MS2 run on Mo2WCo5Ni4 (space group Pmm2), at 6 GPa finished: calculated VBM–CBM gap = 0.00 eV
HSE run on monoclinic MnPaP₂N₆ (space group C2/c) finished: calculated VBM–CBM gap = 2.21 eV
G₀W₀@r²SCAN, plus r²SCAN's shift by spin-orbit coupling run on cubic LiZnN (space group F4̄3m), using the r²SCAN-relaxed structure finished: calculated VBM–CBM gap = 1.99 eV [lab value: band gap = 1.98 eV (photoacoustic spectroscopy)]
HSE run on NaSr2LaSe4 (space group P2/m) finished: calculated VBM–CBM gap = 2.28 eV
r²SCAN+rVV10 run on triclinic C₁₅H₁₀N₄ (space group P1̄) finished: calculated VBM–CBM gap = 0.99 eV
r²SCAN run on Ta2Pt9Cu (space group P4/mmm) finished: calculated VBM–CBM gap = 0.00 eV
HSE run on monoclinic VMoTe₄ (space group Cm) finished: calculated VBM–CBM gap = 0.00 eV
HSE run on Pb2Sb2Te5 (space group P-3m1) finished: calculated VBM–CBM gap = 0.69 eV
evGW@r²SCAN run on K3AsS4 (space group I-42m) finished: calculated VBM–CBM gap = 5.42 eV
PBEsol+DMFT run on tetragonal YCuMnGe₂ (space group I4̄m2), -0.75% [110] uniaxial strain finished: calculated VBM–CBM gap = 0.00 eV
r²SCAN run on monoclinic Mg₂Ta₂Mo₃Si₂N₁₀ (space group C2/m) finished: calculated VBM–CBM gap = 0.00 eV
r²SCAN run on tetragonal Sc₅Ir₄Si₁₀ (space group P4/mbm) finished: calculated VBM–CBM gap = 0.00 eV [lab value: band gap = 0 eV (a metal, no gap)]